BiSbTeO6 (space group P-31c, No. 163) / r2SCAN / bulk over shear modulus 3.49 / longitudinal sound speed 5.03 km/s / transverse sound speed 2.29 km/s / mean sound speed 2.58 km/s / Debye temperature 316 K / minimum lattice thermal conductivity 0.90 W/(m K)
Ag2Au7 (space group P-62m, No. 189) / r2SCAN (remark: metallic, and in good metals electrons carry most of the heat) / bulk over shear modulus 8.02 / longitudinal sound speed 3.11 km/s / transverse sound speed 1.02 km/s / mean sound speed 1.16 km/s / Debye temperature 132 K / minimum lattice thermal conductivity 0.42 W/(m K)
Sc2HfIr3 (space group P4/mmm, No. 123) / r2SCAN (remark: metallic, and in good metals electrons carry most of the heat) / bulk over shear modulus 2.23 / longitudinal sound speed 4.58 km/s / transverse sound speed 2.43 km/s / mean sound speed 2.71 km/s / Debye temperature 315 K / minimum lattice thermal conductivity 0.80 W/(m K)
Sr2ZnSbAs (space group Cmc21, No. 36) / r²SCAN+rVV10 / bulk over shear modulus 1.69 / longitudinal sound speed 3.98 km/s / transverse sound speed 2.29 km/s / mean sound speed 2.54 km/s / Debye temperature 246 K / minimum lattice thermal conductivity 0.50 W/(m K)
BiScO3 (space group R-3) / r2SCAN / bulk over shear modulus 2.45 / longitudinal sound speed 4.98 km/s / transverse sound speed 2.56 km/s / mean sound speed 2.86 km/s / Debye temperature 356 K / minimum lattice thermal conductivity 0.98 W/(m K)
BaSrAg2In2 (space group P-3m1, No. 164) / r2SCAN (remark: metallic, and in good metals electrons carry most of the heat) / bulk over shear modulus 2.63 / longitudinal sound speed 2.99 km/s / transverse sound speed 1.50 km/s / mean sound speed 1.68 km/s / Debye temperature 160 K / minimum lattice thermal conductivity 0.34 W/(m K)
CoWO3F2 (space group Cmcm, No. 63) / r²SCAN+U / bulk over shear modulus 2.28 / longitudinal sound speed 5.25 km/s / transverse sound speed 2.76 km/s / mean sound speed 3.09 km/s / Debye temperature 394 K / minimum lattice thermal conductivity 1.1 W/(m K)
Y3Mg2Zn2 (space group C2/m, No. 12) / r2SCAN (remark: metallic, and in good metals electrons carry most of the heat) / bulk over shear modulus 1.94 / longitudinal sound speed 4.44 km/s / transverse sound speed 2.45 km/s / mean sound speed 2.73 km/s / Debye temperature 282 K / minimum lattice thermal conductivity 0.62 W/(m K)
ScRuPdGa (space group F-43m, No. 216) / r2SCAN (remark: metallic, and in good metals electrons carry most of the heat) / bulk over shear modulus 2.22 / longitudinal sound speed 5.52 km/s / transverse sound speed 2.93 km/s / mean sound speed 3.27 km/s / Debye temperature 394 K / minimum lattice thermal conductivity 1.0 W/(m K)
CdI2-type MnI2 / r²SCAN+U+rVV10 / bulk over shear modulus 1.78 / longitudinal sound speed 2.58 km/s / transverse sound speed 1.46 km/s / mean sound speed 1.63 km/s / Debye temperature 150 K / minimum lattice thermal conductivity 0.29 W/(m K)
MnNi12Zn3 (space group P4/mmm, No. 123) / r2SCAN (remark: metallic, and in good metals electrons carry most of the heat) / bulk over shear modulus 2.34 / longitudinal sound speed 5.75 km/s / transverse sound speed 3.00 km/s / mean sound speed 3.36 km/s / Debye temperature 449 K / minimum lattice thermal conductivity 1.3 W/(m K)
Ti8C3N2 (space group C2/m) / r2SCAN (remark: metallic, and in good metals electrons carry most of the heat) / bulk over shear modulus 1.55 / longitudinal sound speed 8.43 km/s / transverse sound speed 4.96 km/s / mean sound speed 5.50 km/s / Debye temperature 714 K / minimum lattice thermal conductivity 1.9 W/(m K)
YCu4In (space group F-43m, No. 216) / r2SCAN (remark: metallic, and in good metals electrons carry most of the heat) / bulk over shear modulus 2.02 / longitudinal sound speed 4.83 km/s / transverse sound speed 2.64 km/s / mean sound speed 2.94 km/s / Debye temperature 352 K / minimum lattice thermal conductivity 0.91 W/(m K); vs measured: Debye temperature = 330 K (calorimetric, relaxation calorimetry)
MnNiRhPt (space group Pmmm, No. 47) / r2SCAN (remark: metallic, and in good metals electrons carry most of the heat) / bulk over shear modulus 2.07 / longitudinal sound speed 5.10 km/s / transverse sound speed 2.76 km/s / mean sound speed 3.08 km/s / Debye temperature 386 K / minimum lattice thermal conductivity 1.0 W/(m K)
SiO2 (space group R-3, No. 148) / r2SCAN / bulk over shear modulus 0.88 / longitudinal sound speed 3.96 km/s / transverse sound speed 2.66 km/s / mean sound speed 2.91 km/s / Debye temperature 331 K / minimum lattice thermal conductivity 0.76 W/(m K); vs measured: SiO2 (C2/c): mean speed of sound = 5.042 km/s (measured elastic constants); SiO2 (amorphous): longitudinal speed of sound = 5.96 km/s (typical value for silica optical fibre); SiO2 (amorphous, vitreous silica): transverse speed of sound = 3750 m/s (ultrasonics); SiO2 (α, P3121): Debye temperature = 572 K (calorimetric, from low-temperature specific heat)
Dy3Co2Ge4 (space group C2/m, No. 12) / r2SCAN (remark: metallic, and in good metals electrons carry most of the heat) / bulk over shear modulus 1.64 / longitudinal sound speed 4.52 km/s / transverse sound speed 2.62 km/s / mean sound speed 2.91 km/s / Debye temperature 327 K / minimum lattice thermal conductivity 0.77 W/(m K)
Gd2WO6 (space group P212121, No. 19) / r2SCAN / bulk over shear modulus 2.32 / longitudinal sound speed 5.24 km/s / transverse sound speed 2.74 km/s / mean sound speed 3.07 km/s / Debye temperature 384 K / minimum lattice thermal conductivity 1.1 W/(m K)
Y4InGa3 (space group Pmm2) / r2SCAN (remark: metallic, and in good metals electrons carry most of the heat) / bulk over shear modulus 1.54 / longitudinal sound speed 4.79 km/s / transverse sound speed 2.83 km/s / mean sound speed 3.13 km/s / Debye temperature 319 K / minimum lattice thermal conductivity 0.68 W/(m K)
Y3PtAl3 (space group C2/m, No. 12) / r2SCAN (remark: metallic, and in good metals electrons carry most of the heat) / bulk over shear modulus 2.13 / longitudinal sound speed 4.75 km/s / transverse sound speed 2.55 km/s / mean sound speed 2.85 km/s / Debye temperature 298 K / minimum lattice thermal conductivity 0.68 W/(m K)
Ca2InGa (space group P4/mmm) / r2SCAN (remark: metallic, and in good metals electrons carry most of the heat) / bulk over shear modulus 1.60 / longitudinal sound speed 4.18 km/s / transverse sound speed 2.44 km/s / mean sound speed 2.71 km/s / Debye temperature 271 K / minimum lattice thermal conductivity 0.57 W/(m K)
AgPdF4 (space group P21/c, No. 14) / r2SCAN / bulk over shear modulus 3.36 / longitudinal sound speed 3.78 km/s / transverse sound speed 1.75 km/s / mean sound speed 1.97 km/s / Debye temperature 246 K / minimum lattice thermal conductivity 0.71 W/(m K)
Ta2BS (space group P63/mmc, No. 194) / r2SCAN (remark: metallic, and in good metals electrons carry most of the heat) / bulk over shear modulus 1.55 / longitudinal sound speed 5.59 km/s / transverse sound speed 3.29 km/s / mean sound speed 3.65 km/s / Debye temperature 450 K / minimum lattice thermal conductivity 1.2 W/(m K)
ZnInGaS4 (space group I-4) / r2SCAN / bulk over shear modulus 1.80 / longitudinal sound speed 4.43 km/s / transverse sound speed 2.50 km/s / mean sound speed 2.78 km/s / Debye temperature 292 K / minimum lattice thermal conductivity 0.65 W/(m K)
DyPt2Ge2 (space group P4/nmm, No. 129) / r2SCAN (remark: metallic, and in good metals electrons carry most of the heat) / bulk over shear modulus 7.84 / longitudinal sound speed 3.66 km/s / transverse sound speed 1.21 km/s / mean sound speed 1.38 km/s / Debye temperature 155 K / minimum lattice thermal conductivity 0.49 W/(m K)
C21H15BiO6 (space group R3, No. 146) / r²SCAN+rVV10 / bulk over shear modulus 2.22 / longitudinal sound speed 3.34 km/s / transverse sound speed 1.77 km/s / mean sound speed 1.98 km/s / Debye temperature 275 K / minimum lattice thermal conductivity 0.84 W/(m K)
orthorhombic YP5O14 / r2SCAN / bulk over shear modulus 2.00 / longitudinal sound speed 6.23 km/s / transverse sound speed 3.41 km/s / mean sound speed 3.80 km/s / Debye temperature 488 K / minimum lattice thermal conductivity 1.3 W/(m K)
Sr2Pd3GaAl4 (space group P-4m2, No. 115) / r2SCAN (remark: metallic, and in good metals electrons carry most of the heat) / bulk over shear modulus 4.04 / longitudinal sound speed 4.39 km/s / transverse sound speed 1.89 km/s / mean sound speed 2.14 km/s / Debye temperature 234 K / minimum lattice thermal conductivity 0.61 W/(m K)
BaCa2Pt2 (space group Cmc21, No. 36) / r2SCAN (remark: metallic, and in good metals electrons carry most of the heat) / bulk over shear modulus 2.64 / longitudinal sound speed 3.16 km/s / transverse sound speed 1.58 km/s / mean sound speed 1.78 km/s / Debye temperature 174 K / minimum lattice thermal conductivity 0.38 W/(m K)
Y4Co3Ni (space group Pmm2, No. 25) / r2SCAN (remark: metallic, and in good metals electrons carry most of the heat) / bulk over shear modulus 2.49 / longitudinal sound speed 4.25 km/s / transverse sound speed 2.17 km/s / mean sound speed 2.43 km/s / Debye temperature 264 K / minimum lattice thermal conductivity 0.63 W/(m K)
Pt4Cu3 (space group R3, No. 146) / r2SCAN (remark: metallic, and in good metals electrons carry most of the heat) / bulk over shear modulus 3.51 / longitudinal sound speed 4.29 km/s / transverse sound speed 1.95 km/s / mean sound speed 2.20 km/s / Debye temperature 272 K / minimum lattice thermal conductivity 0.79 W/(m K)
Ba2MgC6O6N6 (space group R-3) / r2SCAN / bulk over shear modulus 2.07 / longitudinal sound speed 5.55 km/s / transverse sound speed 3.01 km/s / mean sound speed 3.36 km/s / Debye temperature 444 K / minimum lattice thermal conductivity 1.3 W/(m K)
Ba2TaN3 (space group Cmcm, No. 63) / r2SCAN / bulk over shear modulus 2.69 / longitudinal sound speed 4.23 km/s / transverse sound speed 2.11 km/s / mean sound speed 2.37 km/s / Debye temperature 255 K / minimum lattice thermal conductivity 0.62 W/(m K)